Simulation summary

| Compound | Symmetry | Method | Remark | Result | measured |
|---|---|---|---|---|---|
| Pd₂OF₃ | Pm, #6 | PBEsol+U | - | high-frequency dielectric constant 9.63; ε_ionic 2.96; refraction index 3.10; refractive index anisotropy (Δn) 0.428; sub-gap reflectivity R 0.263; electronic polarizability volume 13.6 Å³ per formula unit | - |
| Pr2NCl3 | Ibam | r²SCAN | has imaginary modes | high-frequency dielectric constant 4.15; refraction index 2.04; refractive index anisotropy (Δn) 0.113; sub-gap reflectivity R 0.117; electronic polarizability volume 17.8 Å³ per formula unit; wavenumber of the highest-lying longitudinal polar phonon 566 1/cm | - |
| Zn₃V₄P₆O₂₄ | P1̄, #2 | r²SCAN+U and HSE06 | - | high-frequency dielectric constant 3.28; ε_ionic 6.18; refraction index 1.81; refractive index anisotropy (Δn) 0.046; sub-gap reflectivity R 0.083; electronic polarizability volume 42.0 Å³ per formula unit | - |
| Li₂Si₂O₅ | Pbcn, #60 | r²SCAN | - | high-frequency dielectric constant 2.45; ε_ionic 2.73; refraction index 1.57; refractive index anisotropy (Δn) 0.021; sub-gap reflectivity R 0.049; electronic polarizability volume 7.71 Å³ per formula unit | Li2Si2O5 (phase not stated): refractive index 1.55 |
| KMoO2(PO4) | Fddd | r²SCAN | - | high-frequency dielectric constant 2.97; ε_ionic 6.52; refraction index 1.72; refractive index anisotropy (Δn) 0.107; sub-gap reflectivity R 0.071; electronic polarizability volume 12.6 Å³ per formula unit | - |
| α-FeLiPO₄ | - | BLYP | - | high-frequency dielectric constant 3.72 | - |
| ErSF | P4/nmm, #129 | r²SCAN | - | high-frequency dielectric constant 5.35; ε_ionic 10.1; refraction index 2.31; refractive index anisotropy (Δn) 0.291; sub-gap reflectivity R 0.157; electronic polarizability volume 6.61 Å³ per formula unit | - |
| KHS2O7 | P21/c | HSE | - | high-frequency dielectric constant 2.18; refraction index 1.48; refractive index anisotropy (Δn) 0.047; sub-gap reflectivity R 0.037; electronic polarizability volume 10.2 Å³ per formula unit | - |
| inverse spinel SnZn₂O₄ | Imma, #74 | HSE | - | high-frequency dielectric constant 3.79; refraction index 1.95; refractive index anisotropy (Δn) 0.073; sub-gap reflectivity R 0.103; electronic polarizability volume 9.32 Å³ per formula unit | SnZn2O4 (Fd-3m): electronic permittivity 4.13 (film, optical reflectance), refractive index 2 |
| Fe2O(PO4) | C2/c | PBEsol+U, on the structure from r²SCAN+U | - | high-frequency dielectric constant 8.12 | - |
| CrBeLa₃S₇ | P6₃, #173 | HSE | - | high-frequency dielectric constant 6.34; refraction index 2.52; refractive index anisotropy (Δn) 0.060; sub-gap reflectivity R 0.186; electronic polarizability volume 41.0 Å³ per formula unit | - |
| YInTeO6 | P312 | r²SCAN | - | high-frequency dielectric constant 3.69; ε_ionic 8.21; refraction index 1.92; refractive index anisotropy (Δn) 0.099; sub-gap reflectivity R 0.100; electronic polarizability volume 13.4 Å³ per formula unit | - |
| InSbO4 | P21/c | HSE | - | high-frequency dielectric constant 3.93; refraction index 1.98; refractive index anisotropy (Δn) 0.086; sub-gap reflectivity R 0.109; electronic polarizability volume 8.65 Å³ per formula unit | - |
| yellow-phase SnRbI₃ | - | r²SCAN and r²SCAN+rVV10 | - | high-frequency dielectric constant 4.99; ε_ionic 14.5; refraction index 2.23; refractive index anisotropy (Δn) 0.202; sub-gap reflectivity R 0.145; electronic polarizability volume 28.1 Å³ per formula unit | - |
| PdMn₂Cs₄F₁₂ | I4₁/amd, #141 | HSE | - | high-frequency dielectric constant 2.40; refraction index 1.55; refractive index anisotropy (Δn) 0.027; sub-gap reflectivity R 0.046; electronic polarizability volume 26.7 Å³ per formula unit | - |
| Zn₈Se₇S | F4̄3m, #216 | HSE | - | high-frequency dielectric constant 5.94; refraction index 2.44; refractive index anisotropy (Δn) 0.000; sub-gap reflectivity R 0.175; electronic polarizability volume 53.1 Å³ per formula unit | - |
| CaS₂O₇ | P1̄, #2 | HSE | - | high-frequency dielectric constant 2.06; refraction index 1.43; refractive index anisotropy (Δn) 0.028; sub-gap reflectivity R 0.032; electronic polarizability volume 10.5 Å³ per formula unit | - |
| Sn₃MnSr₄O₁₂ | Im3̄m, #229 | HSE | - | high-frequency dielectric constant 4.30; refraction index 2.07; refractive index anisotropy (Δn) 0.000; sub-gap reflectivity R 0.122; electronic polarizability volume 32.0 Å³ per formula unit | - |
| KSc(SO4)2 | P-3m1 | HSE | - | high-frequency dielectric constant 2.42; refraction index 1.56; refractive index anisotropy (Δn) 0.031; sub-gap reflectivity R 0.047; electronic polarizability volume 13.8 Å³ per formula unit | KSc(SO4)2 (phase not stated): refractive index 1.528 (single crystal, at 589 nm, in the basal plane, crystals regarded as uniaxial positive) |
| alpha-Mg2V2O7 | P21/c | HSE | - | high-frequency dielectric constant 3.42; refraction index 1.85; refractive index anisotropy (Δn) 0.103; sub-gap reflectivity R 0.089; electronic polarizability volume 13.7 Å³ per formula unit | - |
| AgWSbO6 | P-31c | r²SCAN | - | high-frequency dielectric constant 5.11; ε_ionic 14.5; refraction index 2.26; refractive index anisotropy (Δn) 0.337; sub-gap reflectivity R 0.150; electronic polarizability volume 16.8 Å³ per formula unit | - |
| beta-K2SO4-type Tl₂SeO₄ | - | r²SCAN | - | high-frequency dielectric constant 3.78; ε_ionic 17.7; refraction index 1.94; refractive index anisotropy (Δn) 0.035; sub-gap reflectivity R 0.103; electronic polarizability volume 15.2 Å³ per formula unit | refractive index 1.949 (orthorhombic, at 589 nm, least principal value) |
| VF₄ | P2₁/c, #14 | HSE | - | high-frequency dielectric constant 2.60; refraction index 1.61; refractive index anisotropy (Δn) 0.033; sub-gap reflectivity R 0.055; electronic polarizability volume 5.01 Å³ per formula unit | - |
| monoclinic ScNa₃F₆ | - | HSE | - | high-frequency dielectric constant 1.92; refraction index 1.39; refractive index anisotropy (Δn) 0.007; sub-gap reflectivity R 0.026; electronic polarizability volume 7.23 Å³ per formula unit | refractive index 1.368 (β, at 589 nm, in the basal plane) |